Dy3Zn11 in Immm was studied in r²SCAN, where its interband imaginary permittivity ε″ at 0.5 eV equals 78, its interband imaginary permittivity ε″ at 0.75 eV equals 44, its interband imaginary permittivity ε″ at 1 eV equals 32, its interband imaginary permittivity ε″ at 1.25 eV equals 35, its interband imaginary permittivity ε″ at 1.5 eV equals 32 and its interband imaginary permittivity ε″ at 2 eV equals 19.

rhombohedral Pd3SbO8 in R-3m was studied in r²SCAN, where its normalized volume derivative of the magnetic moment, (V/M)(dM/dV) equals 1.09 and its bulk modulus under hydrostatic loading equals 89.2 GPa.

Within HSE, the (011) surface of Al2SnS4 in Cccm (ending in 2 S over Al, from the bulk band edges) is found to have an E_vac − E_VBM of 6.62 eV.

Within HSE, rhombohedral CaLa7Y24O48 in R-3 is found to have a calculated density of 5.22 g/cm³ and an energy above the convex hull of competing phases of 49 meV atom⁻¹.

Within r²SCAN+rVV10, KNa4Br5 in C2/m is found to have a hole effective mass along the b axis of 2.6 m_0, a hole effective mass at 6° from the normal to the ab plane of 2.9 m_0 and an effective hole mass along a direction 6° from the a axis of 3.0 m_0.

Within r²SCAN, trigonal FrK2Sc(PO4)2 in P-3m1 is found to have an E_hull of 0.0 meV atom⁻¹, a calculated density of 4.24 g/cm³ and a formation energy per atom including spin-orbit coupling of -2.771 eV atom⁻¹.

Within HSE, an arsenic self-interstitial (As_i) in cristobalite-type boron arsenate is found to have a transition level ε(+3/+5) measured from the VBM of 0.13 eV, a transition level ε(+3/+5) measured down from the CBM of 6.73 eV, a transition level ε(+1/+3) measured from the VBM of 2.34 eV, a transition level ε(+1/+3) measured down from the CBM of 4.53 eV, a transition level ε(0/+1) measured from the VBM of 3.45 eV and a transition level ε(0/+1) measured down from the CBM of 3.41 eV.

orthorhombic ZrO(SeO3) in P212121 was studied in r²SCAN+D4, where its modulus of rigidity equals 20 GPa and its tensile modulus equals 50 GPa.

monoclinic Al3Se2S in C2/c was studied in PET-MAD-S 1.6 (machine-learned potential), where its enthalpy of formation equals -0.55 eV atom⁻¹.

hexagonal Ta2AgAl3 in P63/mmc was studied in r²SCAN, where its L* value equals 78, its a* equals -4, its yellowness (b*) equals 4 and its CIELAB chroma C* equals 6.

Oxygen substituting for phosphorus (OP) in alpha-zinc diphosphide in P43212 (Wyckoff 8b, (x, y, z) = (0.01, 0.02, 0.37)) was studied in r²SCAN with HSE06 band edges, where its unpaired electron count at charge +1 equals 0.00, its unpaired electron count at charge 0 equals 1 and its unpaired electron count at charge -1 equals 0.00.

Within r²SCAN, tetragonal CaScAs in I4/mmm is found to have a bulk modulus K of 60 GPa.

Within r²SCAN+rVV10, rhombohedral BaSrPdAl in R3m is found to have a ħω_p (intraband, unscreened) of 3.04 eV, a smallest principal Drude plasma energy ħω_p of 2.11 eV, a lowest volume plasmon energy E_p of 5.64 eV, a plasmonic figure of merit −ε′/ε″ at 633 nm of 1.1, a percentage of solar radiation absorbed by an opaque slab of 37 % and a daylight transmittance of a 10 nm film of 53 %.

Within HSE, triclinic C4H6AuClN2 in P-1 is found to have a calculated energy band gap of 4.42 eV.

monoclinic C8H24Cl2N4 in P21/c was studied in r²SCAN+rVV10, where its average electron effective mass equals 1.50 m_0.

Ba2Bi3 in I-43d was studied in r²SCAN, where its calculated energy band gap equals 0.00 eV. In the lab, Ba2Bi3 (Immm) shows a band gap of 0 eV (a metal, no gap).

SrGa4O7(001)/Ag2O(110) was studied in r²SCAN+rVV10, where its shortest interatomic distance across the interface equals 1.88 angstrom.

tetragonal LaAgO in P4/nmm was studied in r²SCAN+D4, where its calculated energy band gap equals 0.00 eV.

amorphous As35Sb12Te53 was studied in r²SCAN with HSE06's shift (remark: a learned potential made the glass; this method failed a lab check: Tauc gap, between like materials), where its calculated optical band gap E_g from the Tauc plot equals 0.659 eV.

Within r²SCAN, TiMoGa2Ge2 in P-1 is found to have a cell volume per atom of 15.4 Å3/atom.

cubic Cs2YCuBr6 in Fm-3m was studied in r²SCAN+rVV10, where its occupied Br 4p band center relative to the valence band maximum equals -3.12 eV.

Within r²SCAN+U, monoclinic Co2Si(P2O7)2 in C2/c is found to have a magnetic moment per atom of 0.00 Bohr magnetons per atom.

tetragonal Zr2Pd2AlBi in I-42d was studied in HSE06 + SOC, where its undoped electrical conductivity over relaxation time at 600 K equals 0.012 ×10¹⁸ per Ω m s and its undoped electrical conductivity over relaxation time at 900 K equals 0.23 ×10¹⁸ per Ω m s.

Within HSE, triclinic Mg8V5O16 in P1 is found to have a calculated energy band gap of 1.98 eV.